Simulation summary

KCuSc2S4 in Cmcm was studied in r²SCAN, where its weight loss as sulfur in the first decomposition step equals 5.0 %. orthorhombic Mn$_2$WB$_4$ in Immm, orthorhombic was studied in r²SCAN, where its rms electron velocity at the Fermi level equals 4.83 10⁵ m/s and its majority-spin plasma frequency squared minus minority-spin plasma frequency squared equals -3.3 eV². Within r²SCAN+U, monoclinic Fe$_3$Li$_4$O$_7$ in C2/m, monoclinic is found to have a largest atomic magnetic moment of 3.80 Bohr magnetons and a magnetisation μ$_{0M}$ of 1.17 T. Experimentally, LiI (Fm-3m) has a volume of 27.00 Å³/atom (diffraction). Within GGA-PBEsol, zinc-blende lithium iodide in F$\bar{4}$3m, cubic is found to have an average volume per atom of 31.7 A^3/atom.